Computed values

Calculations on SbOF (P21/m) with r2SCAN+rVV10 yield a mass per unit volume of 5.00 g/cm3, an energy above the convex hull of competing phases of 38 meV per atom and a cohesive energy (E_coh) of 4.08 eV/atom.

With DFT (r2SCAN), we obtain for Al(IO3)2F (P4bm) a mass per unit volume of 4.47 g/cm3, an energy above the convex hull of competing phases of 45 meV per atom and a cohesive energy (E_coh) of 3.62 eV/atom.

With DFT (r2SCAN), we obtain for Cd(OH)Br (P63mc) a mass per unit volume of 5.29 g/cm3 and a cohesive energy (E_coh) of 3.03 eV/atom.

Calculations on BAl2P2As (P3m1) with DFT-PBEsol yield an atomic volume of 18.2 Å^3/atom.

Calculations on UMnAsN (P4/nmm) with r2SCAN+rVV10 yield an atomic volume of 16.8 Å^3/atom.

With DFT (r2SCAN), we obtain for CaCu2O2 (I41/amd) a net magnetic moment μ of 0.00 μB/atom.

Calculations on NaTlSe2 (I4/mcm) with HSE06+D3 yield a calculated lowest direct bandgap of 1.71 eV, a mass per unit volume of 6.66 g/cm3 and an energy above the convex hull of competing phases of 3 meV per atom.

Calculations on NiAs-type IrSn (biaxially strained by +1.6% in the (0001) plane, cell otherwise fixed) with DFT (r2SCAN) yield a basal-plane resistivity scaling figure of merit (ρ0λ) of 10.16 10⁻¹⁶ Ω m², a ρ0λ along c of 14.48 10⁻¹⁶ Ω m², an energy relative to the unstrained structure of 10.67 meV per atom and an average in-plane stress (tensile positive) of 5.300 GPa.

Calculations on GdTiAs (I4/mmm) with DFT (r2SCAN) yield a largest local moment of 7.26 μ_B, a magnetization of 0.00 T, an abs(P(EF)) of 0.0 % and an energetic preference for ferromagnetism over the lowest-lying alternative ordering of -5 meV per magnetic atom.

With PBE+D3(BJ), we obtain for a sheet of Ta2PdSe6 (C2/m) (2 layers) a cleavage energy Ecl of 0.55 J/m^2.

With PBE+D3, we obtain for LiCuAgTeS3I (P1) (remark: doubtful: it includes the strain energy of another functional's geometry) a heat of formation of -0.41 eV/atom.

Calculations on TlCaCl3 (Pnma) with r2SCAN, of the electrons alone, at long wavelengths yield a linear birefringence of 0.004 and a n of 1.809.

With Boltzmann equation in PET-MAD, on a structure that the potential relaxed and DFT didn't, we obtain for marcasite-type OsSb2 (temperature: 300) a fractional contribution of the wave-like channel to κph at T = 300 K from the BTE using a machine-learning potential (MLP) of 0.0 %, a four-phonon scattering rate normalized to the total rate for heat-carrying phonons at 300 K (BTE with MLP force constants) of 8 % and a Λ50 at 300 K (phonon BTE, MLIP) of 70.7 nm.

With DFT (LDA), we obtain for a sheet of α-GeSe (Pnma) (3 layers) (remark: doubtful) a cleavage energy Ecl of 0.40 J/m^2.

With DFT-PBEsol, we obtain for LiEuZn3O5 (R3m) a f-electron excitation energy to the unoccupied bands in the Hubbard-I approximation of 7.2 eV.

Calculations on antiperovskite Ce3AlN with DFT (r2SCAN) yield a heat of formation of -0.88 eV/atom.

Calculations on NiPd2 (I4/mcm) with DFT-PBE yield a largest local moment of 0.90 μ_B, a magnetization of 0.36 T, an abs(P(EF)) of 79 % and an energetic preference for ferromagnetism over the lowest-lying alternative ordering of 29 meV per magnetic atom.

With DFT-PBEsol, we obtain for defect chalcopyrite CdAl2S4 (remark: doubtful) an atomic volume of 22.1 Å^3/atom. When it is measured, the volume is 22.82 Å³/atom (diffraction).

Calculations on WS2 with 30% MoS2, doped with 10^19.5 cm⁻³ Nb, grown at 900 °C with anion share 1 and 10^−4 bar of hydrogen, annealed at 550 °C with HSE06 defect energies with mass action (remark: hydrogen from H2 or its compound with the anion, whichever gives it the lower chemical potential) yield a base-10 logarithm of the hole concentration per cm³ of 18.37 and a supersaturation expressed as a chemical potential difference of -0.542 eV.

With DFT (LDA), we obtain for a two-dimensional crystal of ZrSnSSe3 a length of lattice vector a of 3.664 angstrom, a cell length b of 6.563 angstrom, a ⟨dNN⟩ of 2.587 angstrom, a z_max − z_min of the atomic positions of 3.245 angstrom and an average bond length from Se to its 3 closest atoms of 2.693 angstrom.

With DFT-PBEsol, we obtain for Ti2PtAu (110) (P4/mmm) (4.0 Å thick film) a calculated band gap of 0.00 eV.

Calculations on Pb4Te3Se (Pm-3m) with DFT (LDA) yield an atomic volume of 31.5 Å^3/atom.

Calculations on TiVO3 (R3c) with DFT-PBE yield a maximum atom-resolved spin moment of 1.809 μ_B.

Calculations on Pb6S3SeTe2 (100) (C2/m) (6.6 Å thick film) with DFT-PBE (remark: doubtful: the gap is so narrow that the bands may be crossed or inverted) yield a calculated band gap of 0.07 eV.